K3NaSn2O6 (C2/m) was studied in r²SCAN, where its magnetic moment equals 0.00 μB per atom.
Within DFT-LDA, Fe3TlGe2 (P6/mmm) (remark: not the ground state; doubtful: it includes the strain energy of another functional's geometry) is found to have a formation energy of -0.04 eV per atom.
inverse spinel magnesium ferrite (No. 74) was studied in rVV10, where its volume equals 10.6 Å³ per atom. In experiments on MgFe2O4 (P4122), the volume is 9.98 Å³/atom (diffraction).
Within r²SCAN, V7Fe6 (No. 166) is found to have a field gradient Vzz (Fe) of -1.93 ×10²¹ V/m² and a field gradient's asymmetry (Fe) of 0.01.
Within r²SCAN, AuAs (P42/mmc) is found to have a daylight through a 10 nm film of 28 %, a width of hyperbolic range of 0.70 eV and a mean interband ε2 from 800 to 2500 nm of 8.8.
Within r²SCAN, La2Ti3O9 (No. 2) is found to have an electron mass (along a) of 0.98 m_e and an electron mass (at 3° from the normal to the ac plane) of 16 m_e.
Within r²SCAN, Sr3PaPu2N6 (No. 12) is found to have a computed band gap with spin-orbit coupling of 0.00 eV.
Within r2SCAN+rVV10, a-HfO2–MgO–ZrO2 (50 mol% HfO2, 28 mol% MgO, 22 mol% ZrO2) (remark: a learned potential made the glass) is found to have a Cahill-Pohl minimum thermal conductivity at 300 K of 0.99 W/(m K), a Cahill-Pohl minimum thermal conductivity at high temperature of 1.1 W/(m K), a longitudinal speed of sound of 5.21 km/s and a transverse speed of sound of 2.72 km/s.
Within r2SCAN+rVV10, K3NaMg2Cl8 (No. 164) is found to have a hole mass (in the ab plane) of 2.6 m_e and a hole mass (along c) of 45 m_e.
CaPdO3 (No. 62) was studied in r²SCAN, where its nearest neighbours (Pd–O) equals 2.01 Å and its nearest neighbours (Ca–O) equals 2.27 Å.
KCoTiO4 (No. 82) was studied in r2SCAN+U, where its energy above hull equals 125 meV/atom and its density equals 2.90 g/cm³.
Hf2CuAuGa2 (No. 156) was studied in r²SCAN, where its field gradient Vzz (Cu) equals -1.13 ×10²¹ V/m², its field gradient's asymmetry (Cu) equals 0.00, its quadrupole coupling size (Cu) equals 6.02 MHz and its highest NQR line (Cu) equals 3.01 MHz.
Ni5Al (No. 65) (-3% uniaxial strain parallel to [001]) was studied in GGA-PBEsol, where its density of states within about 0.2 eV of the Fermi level equals 1.128 states/eV per atom, its spin polarisation near the Fermi level equals -43.03 %, its largest spin moment on one atom equals 0.299 μB, its energy relative to the unstrained cell equals 3.974 meV/atom and its uniaxial stress, positive in tension equals -3.853 GPa.
the chromium tetraboride(011) surface (No. 71) (B-terminated, with Cr beneath) was studied in r²SCAN, where its work function equals 4.73 eV.
the NbGeSb(001) surface (No. 129) was studied in r²SCAN, where its adsorption energy of whole NH3 in r2SCAN equals -0.22 eV.
Within DFT-LDA, NbWRhCu (Pmm2) is found to have a density of states within about 0.2 eV of the Fermi level of 0.652 states/eV per atom and a mean Fermi velocity of 4.209 10⁵ m/s.
Within HSE, RhPdAg4 (No. 47) is found to have a lowest optical phonon at the zone centre (negative if imaginary) of 51.30 cm⁻¹.
Within r2SCAN+rVV10, Cs4Au2BiAs (No. 38) is found to have a field gradient Vzz (Bi) of -39.4 ×10²¹ V/m², a field gradient's asymmetry (Bi) of 0.15, a quadrupole coupling size (Bi) of 402 MHz, a highest NQR line (Bi) of 66.9 MHz, a field gradient Vzz (As) of -10.6 ×10²¹ V/m² and a field gradient's asymmetry (As) of 0.27.
Within HSE06 with spin–orbit coupling, holes in BeP2 (P21/c) is found to have a highest power factor over relaxation time (300 K) of 11 ×10¹⁰ W/(m K² s), a highest power factor over relaxation time (600 K) of 23 ×10¹⁰ W/(m K² s) and a highest power factor over relaxation time (900 K) of 36 ×10¹⁰ W/(m K² s).
Within r²SCAN, Sr5Si2Sb (I4/mcm) is found to have a bulk over shear modulus of 1.33, a longitudinal sound speed of 4.31 km/s, a transverse sound speed of 2.64 km/s, a mean sound speed of 2.92 km/s, a Debye temperature of 270 K and a minimum lattice thermal conductivity of 0.52 W/(m K).
Within HSE, Ca2CrN3 (No. 15) is found to have a sizes of the largest moments within atomic spheres (Cr) of 0.73 μB.
Within r2SCAN+D3(BJ)+SOC, a substitutional silicon impurity at the phosphorus site (site 2 of 2) in Cd2Sn2P3Sb (No. 5) (1 of 12 replaced) (remark: doubtful: it includes the strain energy of another functional's geometry) is found to have a substitution energy of 1.44 eV.
KZrS2 (No. 166) was studied in r²SCAN, where its bulk modulus equals 61 GPa.
Within r²SCAN, Sc4Ir2CuZn (No. 166) is found to have a states at Fermi level with spin-orbit coupling of 0.62 per eV per atom and a cohesive energy with spin-orbit coupling of 5.03 eV/atom.